Calculations on AlAuTi in P6₃/mmc, #194 with r²SCAN yield a volume of 16.4 Å³ per atom.
With r²SCAN, we obtain for Mn2PdF6 in P-31m a volume of 13.1 Å³ per atom.
With PET-OMat-S (machine-learned potential), we obtain for δ-Al₃Ni₂ a volume of 13.8 Å³ per atom.
Calculations on AuLa in Cmcm, #63 with GGA-PBEsol yield a volume of 26.6 Å³ per atom.
With GGA-PBE, we obtain for ScNa₃Br₆ in P3̄1c, #163 a volume of 31.4 Å³ per atom. Measurements on it find a volume of 29.78 Å³/atom (diffraction).
Calculations on TaH₂ in Fm3̄m, #225 (non-spin-polarized) with r²SCAN yield a volume of 7.6 Å³ per atom.
Calculations on Tl₂OHCl in P2₁/m, #11 with r²SCAN+rVV10 yield a volume of 20.7 Å³ per atom.
With GGA-PBEsol, we obtain for NbNi2Al in Fm-3m a volume of 13.0 Å³ per atom.
With r²SCAN+rVV10, we obtain for InAg₃Tl₂Te₄ in P2₁/m, #11 a volume of 30.2 Å³ per atom.
With r²SCAN+rVV10, we obtain for PbTl₆I₁₀ in P3̄1c, #163 a volume of 37.8 Å³ per atom.
Calculations on GeAs₂Te₄ in R3̄m, #166 with vdW-DF3-opt2 yield a volume of 27.7 Å³ per atom.
Calculations on Y₂BaO₄ in Pnma, #62 with r²SCAN yield a volume of 15.6 Å³ per atom.
Calculations on Co₂ZrSi₅ in Cmmm, #65 with GGA-PBE yield a volume of 14.2 Å³ per atom.
Calculations on TiS₃ in P2₁/m, #11 with r²SCAN+rVV10 yield a volume of 18.6 Å³ per atom. Experimentally, it has a volume of 18.12 Å³/atom (293 K, diffraction).
Calculations on Al₄PtNi₃ in P4/mmm, #123 with r²SCAN yield a volume of 12.4 Å³ per atom.
With r²SCAN+rVV10, we obtain for DyOCl in P4/nmm, #129 a volume of 16.4 Å³ per atom.
Calculations on low-temperature Ir₂LaSi₂ with GGA-PBEsol yield a volume of 17.2 Å³ per atom. Measurements on it find a volume of 17.18 Å³/atom (diffraction).
With r²SCAN, we obtain for CuAu-ordered Ga₀.₅Al₀.₅As (uniaxially strained by +1.6% along [001]) a volume of 23.0 Å³ per atom.
With GGA-PBEsol, we obtain for C54 TiSi₂ (ε_biax = -1% in the (001) plane) a volume of 13.6 Å³ per atom. As measured, unstrained TiSi2 (Fddd) has a volume of 14.14 Å³/atom (diffraction).
With r²SCAN, we obtain for VHgAgO₄ in Pc, #7 a volume of 17.5 Å³ per atom. In experiments on VHgAgO4 (C2), the volume is 14.04 Å³/atom (293 K, diffraction).
Calculations on AlLu₂Li in Fm3̄m, #225 with r²SCAN yield a volume of 22.3 Å³ per atom.
Calculations on SrTe₃ in Im3̄m, #229 with r²SCAN yield a volume of 35.6 Å³ per atom.
Calculations on ZrBC in Cmcm with r²SCAN yield a volume of 10.8 Å³ per atom.
Calculations on Nb₂TaCN₂ in P3m1, #156 with r²SCAN yield a volume of 11.0 Å³ per atom.
Calculations on Na₂O in Fm3̄m, #225 (under an applied pressure of 5 GPa) with PET-OMAD-S (machine-learned potential) yield a volume of 13.0 Å³ per atom. Measurements on Na2O (Fm-3m) at ambient pressure find a volume of 14.25 Å³/atom (diffraction).
With GGA-PBEsol, we obtain for AlInCdO₄ in R3m, #160 a volume of 12.2 Å³ per atom.
With r²SCAN+rVV10, we obtain for ordered LaI₀.₅Br₀.₅ in P6̄m2, #187 a volume of 30.4 Å³ per atom.
With LDA, we obtain for MgZnO2 in P4/mmm (+0.8% biaxial strain in the (110) plane) a volume of 9.5 Å³ per atom.
With r²SCAN, we obtain for ScLuAs₂ in P4̄m2, #115 a volume of 29.8 Å³ per atom.
With r²SCAN+rVV10, we obtain for CrSeCl in F4̄3m, #216 a volume of 21.6 Å³ per atom.
Calculations on Tl2GeTeO6 in R3 with HSE yield a volume of 19.5 Å³ per atom.
With r²SCAN+rVV10, we obtain for NbLa₃Sb₅ in P6̄2m, #189 (non-spin-polarized) a volume of 27.7 Å³ per atom.